Formula  Space group  System  Method  Result  expt.
ferroelectric lithium metatantalate  R3c  uniaxial strain ε = -1.5% along [0001]  r2SCAN  lowest zone-center optical phonon frequency (negative if imaginary) 143.9 1/cm; direction-averaged lattice contribution to the thermal conductivity at 300 K 7.144 W/m·K; lattice contribution to the thermal conductivity normal to the c axis at 300 K 6.291 W/m·K; directionally averaged lattice thermal conductivity at 300 K without isotope scattering 7.160 W/m·K  unstrained LiTaO3 (R3c): thermal conductivity = 4.2 W/(m K) (single crystal); unstrained LiTaO3 (trigonal, R3c): thermal conductivity = 4.4 W/(m K)
MgCd2ZnTe4  R3m  -  MACE-MPA-0 (machine-learned potential)  lowest zone-center optical phonon frequency (negative if imaginary) 23.53 1/cm  -
BaIrPdO6  P312  -  PBEsol  lowest zone-center optical phonon frequency (negative if imaginary) 88.25 1/cm  -
ordered Mg0.5Zn0.5Lu  Fm-3m  -  PBEsol  lowest zone-center optical phonon frequency (negative if imaginary) 102.9 1/cm; electron-phonon coupling constant λ 0.393; electron mean free path (EMFP) at 300 K 3.637 nm  -
Mn2B2Si  Cmmm  -0.8% equibiaxial strain in (001)  HSE06  lowest zone-center optical phonon frequency (negative if imaginary) 170.1 1/cm  -
TiO2 (titania)  P21/c  -  PBEsol  lowest zone-center optical phonon frequency (negative if imaginary) 15.23 1/cm  -
BaMgLi2V2O8  P-3  -  PBEsol  lowest zone-center optical phonon frequency (negative if imaginary) 94.60 1/cm; one-third of the trace of the high-frequency dielectric tensor 3.715; orientationally averaged refractive index in the long-wavelength limit 1.927; birefringence n∥ − n⊥ relative to the optic axis -0.058  -
K2AlH5  P4/mmm  -  PBEsol  lowest zone-center optical phonon frequency (negative if imaginary) 101.7 1/cm  -
Hf2TaMo3  Cmm2  -  PBEsol  lowest zone-center optical phonon frequency (negative if imaginary) 44.69 1/cm; electron-phonon coupling constant λ 1.002; electron mean free path (EMFP) at 300 K 3.607 nm  -
CsGaSe2  C2/c  at 1.5 GPa  PBEsol  lowest zone-center optical phonon frequency (negative if imaginary) 32.69 1/cm; one-third of the trace of the high-frequency dielectric tensor 5.056; orientationally averaged refractive index in the long-wavelength limit 2.249  -
ordered Cd0.5Hg0.5S0.5Se0.5  P3m1  -  PET-OMat-S (machine-learned potential)  lowest zone-center optical phonon frequency (negative if imaginary) 18.42 1/cm  -
ordered BeCd0.5Zn0.5Se2  P3m1  -  MACE-MPA-0 (machine-learned potential)  lowest zone-center optical phonon frequency (negative if imaginary) 33.30 1/cm  -
Heusler HfCo2Ga  -  -  PET-OMat-S (machine-learned potential)  lowest zone-center optical phonon frequency (negative if imaginary) 181.8 1/cm  -
MgLa2HfO6  R-3  -  r2SCAN+D3(BJ)  lowest zone-center optical phonon frequency (negative if imaginary) -42.69 1/cm; one-third of the trace of the high-frequency dielectric tensor 4.399; orientationally averaged refractive index in the long-wavelength limit 2.097; birefringence n∥ − n⊥ relative to the optic axis -0.095  -
Mg4AlNbO8  F-43m  -  PET-MAD-S 1.6 (machine-learned potential)  lowest zone-center optical phonon frequency (negative if imaginary) 159.7 1/cm; direction-averaged lattice contribution to the thermal conductivity at 300 K 10.78 W/m·K; directionally averaged lattice thermal conductivity at 300 K without isotope scattering 10.91 W/m·K  -
Ca3BPO3  P63/mmc  -  r2SCAN+D4  lowest zone-center optical phonon frequency (negative if imaginary) 84.56 1/cm; one-third of the trace of the high-frequency dielectric tensor 4.559; orientationally averaged refractive index in the long-wavelength limit 2.135; birefringence n∥ − n⊥ relative to the optic axis -0.117  -
Fe3Si  Fm-3m  -  PBEsol  lowest zone-center optical phonon frequency (negative if imaginary) 264.3 1/cm  -
RbMgCrBr6  P312  -  PET-OMat-S (machine-learned potential)  lowest zone-center optical phonon frequency (negative if imaginary) 43.29 1/cm  -
Zr6NiGa2  P-62m  4 GPa  PET-MAD-S 1.6 (machine-learned potential)  lowest zone-center optical phonon frequency (negative if imaginary) 101.8 1/cm  -
LiNbO3-type magnesium metatitanate  R3c  -  PET-OMat-S (machine-learned potential)  lowest zone-center optical phonon frequency (negative if imaginary) 225.7 1/cm; direction-averaged lattice contribution to the thermal conductivity at 300 K 9.293 W/m·K; lattice contribution to the thermal conductivity normal to the c axis at 300 K 9.360 W/m·K; c-axis lattice thermal conductivity at 300 K 9.159 W/m·K; directionally averaged lattice thermal conductivity at 300 K without isotope scattering 9.379 W/m·K  MgTiO3 (R-3): thermal conductivity = 6.7 W/(m K) (ceramic, 298 K, 1.7% porosity), thermal conductivity = 7.53 W/(m K) (commercial dielectric ceramic grade)
BaAlP2O8  P-3m1  -  LDA  lowest zone-center optical phonon frequency (negative if imaginary) -25.15 1/cm  -
AgAlO2  Pna21  +3.6% shear strain between [001] and [010]  PBEsol  lowest zone-center optical phonon frequency (negative if imaginary) 46.11 1/cm  -
ordered Cd0.75Zn0.25Te0.75S0.25  Pmm2  +2% strain along [001], no Poisson relaxation  Stillinger-Weber (force field)  lowest zone-center optical phonon frequency (negative if imaginary) 56.58 1/cm  -
Sc2MnNi  P4/mmm  -  PET-OMat-S (machine-learned potential)  lowest zone-center optical phonon frequency (negative if imaginary) 142.7 1/cm  -
Hf3RuIn2  P4/mmm  -  PET-OMAD-S (machine-learned potential)  lowest zone-center optical phonon frequency (negative if imaginary) 53.67 1/cm  -
Ti2Ag  I4/mmm  +2% strain along [100], no Poisson relaxation  MACE-MPA-0 (machine-learned potential)  lowest zone-center optical phonon frequency (negative if imaginary) 109.2 1/cm  -
Ga4AlAs3N2  C2  at 8 GPa  PET-OMAD-S (machine-learned potential)  lowest zone-center optical phonon frequency (negative if imaginary) 103.1 1/cm  -
BaPb3Se4  Cmmm  -  PBEsol  lowest zone-center optical phonon frequency (negative if imaginary) 14.98 1/cm  -
LiCaZnF6  P312  -  PBEsol  lowest zone-center optical phonon frequency (negative if imaginary) 113.7 1/cm  -
wurtzite zinc telluride  P63mc  uniaxial strain ε = -1.5% along [11-20]  PBEsol  lowest zone-center optical phonon frequency (negative if imaginary) 39.93 1/cm; direction-averaged lattice contribution to the thermal conductivity at 300 K 17.51 W/m·K; lattice contribution to the thermal conductivity normal to the c axis at 300 K 17.39 W/m·K; c-axis lattice thermal conductivity at 300 K 17.77 W/m·K; directionally averaged lattice thermal conductivity at 300 K without isotope scattering 18.19 W/m·K  unstrained ZnTe (F-43m): thermal conductivity = 18 W/(m K) (300 K), thermal conductivity = 0.18 W/(cm K) (300 K, lattice part); unstrained ZnTe (cubic, F-43m): thermal conductivity = 0.18 W/(cm K) (300 K)
MnNi8Cu2  C2/m  -  PET-OMat-S (machine-learned potential)  lowest zone-center optical phonon frequency (negative if imaginary) 140.4 1/cm  -
Rb2KTlCl4  P2/m  -  PBEsol  lowest zone-center optical phonon frequency (negative if imaginary) 37.02 1/cm; one-third of the trace of the high-frequency dielectric tensor 2.811; orientationally averaged refractive index in the long-wavelength limit 1.677  -